DFT results

According to r²SCAN+U, NiCoCrO4 [P4122] has a magnetic moment per atom of 0.14 Bohr magnetons per atom. At the r2SCAN meta-GGA level, Fr2KAuF6 [Fm-3m] shows a magnetic moment per atom of 0.00 Bohr magnetons per atom. According to r2SCAN meta-GGA, Mn5Pd6In [P2/m] has a magnetic moment per atom of 0.00 Bohr magnetons per atom. At the r2SCAN meta-GGA level, Ba8PdGa2 [C2/m] shows a magnetic moment per atom of 0.00 Bohr magnetons per atom. According to r2SCAN meta-GGA, SmMo6Se4S4 [P1] (remark: 4f moments left out; the magnetic order is undecided) has a magnetic moment per atom of 0.00 Bohr magnetons per atom. At the r²SCAN+U+rVV10 level, NH4Fe(SO4)2 [R3] shows a magnetic moment per atom of 0.00 Bohr magnetons per atom. According to r2SCAN meta-GGA, Sr2ZnRuO6 [P21/c] has a magnetic moment per atom of 0.20 Bohr magnetons per atom. According to r²SCAN+rVV10, C12H8Br2N4Ni [Pnnm] has a magnetic moment per atom of 0.07 Bohr magnetons per atom. At the r2SCAN meta-GGA level, WMn4Sb4 [I4/m] shows a magnetic moment per atom of 0.00 Bohr magnetons per atom. According to r2SCAN meta-GGA, KBaNi4P4 [Cmmm] has a magnetic moment per atom of 0.00 Bohr magnetons per atom. At the r²SCAN+rVV10 level, calcite-type VBO3 [R-3c] shows a magnetic moment per atom of 0.40 Bohr magnetons per atom. When it is measured, the net moment is 0.362 μB/atom (from static magnetisation). At the DFT (PBEsol) level, Ni5Cu7 [P3m1] (+2.4% biaxial strain in the (0001) plane, other dimensions held) shows a magnetic moment per atom of 0.15 Bohr magnetons per atom. At the r2SCAN meta-GGA level, VCrGaN [P-3m1] shows a magnetic moment per atom of 0.00 Bohr magnetons per atom. At the r2SCAN meta-GGA level, Cs2NaTiCl6 [Fm-3m] (at 1.5 GPa) shows a magnetic moment per atom of 0.10 Bohr magnetons per atom. At the r2SCAN meta-GGA level, YPd3Se4 [Pm-3n] shows a magnetic moment per atom of 0.00 Bohr magnetons per atom. At the r2SCAN meta-GGA level, CaNp(PO4)2 [C2] shows a magnetic moment per atom of 0.25 Bohr magnetons per atom.